Na2LaCeTi4O12 (C2, monoclinic)
functional: r2SCAN+U shifted to the HSE06 gap
zero-frequency electronic refractive index: 2.24
ε_∞: 5.00
n at 589 nm: 2.36
birefringence Δn at long wavelengths: 0.022
Δn at 589 nm: 0.014
direct absorption onset at α = 1 μm⁻¹: 2.27 eV

Li3Pa2TiSe6 (C2/m, monoclinic)
functional: HSE06
calculated bandgap: 0.0 eV

FrCuPuS3 (Cmcm, orthorhombic)
functional: r2SCAN+rVV10
conduction-band effective mass: 7.50 m_e

Fr3Co2Br8 (R-3m, rhombohedral)
functional: r2SCAN
paramagnetic Curie–Weiss temperature: -4.4 K

β-Zn2V2O7 (C2/m)
functional: HSE06
minimum first-shell coordination distance d_min of Zn: 2.000 Å
maximum first-shell Zn–neighbour separation r_max: 2.507 Å

FeGe (P4/mmm, tetragonal)
functional: r2SCAN
average volume per atom: 13 Å³/atom
expt.: FeGe (P213): volume 12.89 Å³/atom (diffraction)

CaInGaTe2S2 (P1)
functional: PET-MAD-S 1.6 (machine-learned potential)
lowest zone-centre optic mode frequency (negative when imaginary): 61.54 cm^-1

LaInSe2 (Amm2, orthorhombic)
functional: HSE06 + SOC
intrinsic carrier density at 300 K: 3.1e+16 cm^-3
intrinsic carrier density at 600 K: 1.9e+18 cm^-3
intrinsic carrier density at 900 K: 9.3e+18 cm^-3

Ba3Sc2HfO9 (0001) surface (P-3m1, trigonal), terminated by Sc over BaO3
functional: r2SCAN
work function Φ: 1.9 eV

MgPd2Al2 (P4/mbm, tetragonal)
functional: r2SCAN
electric field gradient (EFG) V_zz at magnesium nuclei: 0.50 ×10²¹ V/m²
quadrupole asymmetry parameter for magnesium: 0.00
magnitude of the Mg quadrupole coupling constant: 2.38 MHz
maximum magnesium nuclear quadrupole resonance (NQR) frequency: 0.715 MHz
electric field gradient (EFG) V_zz at palladium nuclei: -8.31 ×10²¹ V/m²
quadrupole asymmetry parameter for palladium: 0.05

Ti6Pd5Al (Immm, orthorhombic)
functional: r2SCAN
minimum Pd–Al interatomic distance: 2.72 Å
minimum Ti–Pd interatomic distance: 2.75 Å
first-neighbor distance r(Ti–Ti): 2.77 Å

Ag2CuSbTe4 (I-42m), +2% uniaxial strain along [100], other dimensions held
functional: HSE06
ΔE vs. the undeformed cell: 2.014 meV per atom
uniaxial stress (tension positive): 1.024 GPa

Ba2Pd6GeAs (R-3m, rhombohedral)
functional: HSE06
compression modulus: 87 GPa

CaK2Se2 (P-3m1, trigonal), -0.8% biaxial strain in the (10-10) plane
functional: HSE06
average volume per atom: 32 Å³/atom

C2/c Nb2O5(100) on Fm-3m Pt(111)
functional: r2SCAN+rVV10
remark: this method missed its lab check
film material's bulk k-value (static, out-of-plane): 39.3
bulk electronic dielectric constant of the film material normal to the interface: 5.78

BaNiSi (P4/nmm)
functional: HSE06
average volume per atom: 27 Å³/atom